Compound, Symmetry, Case, experimental value, Method, Volume [Å³ per atom]
C2H3AgN6O2, P2_1/c, -, "volume = 10.10 Å³/atom (100 K, diffraction)", r2SCAN+rVV10, 9.7
TlMn2S4, P2/m, -, -, r2SCAN+U, 23.2
Y2Rh5GaB2, P4/mbm, -, -, r2SCAN meta-GGA, 14.1
Ba2Au2Sn15, C2/m, -, -, r2SCAN meta-GGA, 35.5
AcCuOTe, P4/nmm, -, -, MACE-MPA-0 (machine-learned potential), 21.9
Pb3HgTe4, P4/mmm, -, -, r2SCAN meta-GGA, 33.4
Hf3ZnAl2, P4/mmm, -, -, r2SCAN meta-GGA, 18.3
NbVS3Te, P3m1, -, -, HSE06+D3(BJ), 18.9
C8H10N2, P2_1/c, at 6 GPa, "C8H10N2 (P21/c) at ambient pressure: volume = 9.35 Å³/atom (295 K, diffraction)", PET-MAD-S 1.6+D3(BJ) (machine-learned potential), 6.9
TiVCo2Bi2, P-4m2, -, -, PET-OMat-S (machine-learned potential), 18.0
Sc2Fe2C3, C2/m, -, -, r2SCAN meta-GGA, 11.6
Ta11W, Cmmm, -, -, DFT (PBEsol), 17.4
Y2ZrAl6, P6/mmm, -, -, MS0, 19.9
CaAuZn3, I4mm, -, -, r2SCAN meta-GGA, 19.1
CsTl3Sn4S6, R3, -, -, r2SCAN+rVV10, 33.2
Ga2AlGe3As3O18, P312, -, -, r2SCAN+rVV10, 9.2
RaRhCuH6, Pmmn, -, -, r2SCAN meta-GGA, 11.7
Mg2HfAs, Pm, -, -, r2SCAN+rVV10, 21.2
Ti4Pd, I4/mmm, -, -, r2SCAN meta-GGA, 16.5
CsZnBr3, C2/m, -, -, r2SCAN meta-GGA, 36.3
AlTe, Fm-3m, -, -, DFT (PBEsol), 24.2
DyNi10Si2, P4/nmm, -, volume = 12.00 Å³/atom (diffraction), r2SCAN meta-GGA, 11.7
MoSi3, Fddd, -, -, r2SCAN meta-GGA, 14.6
C11H13N5NiOS4, P2_1, -, -, r2SCAN+rVV10, 11.0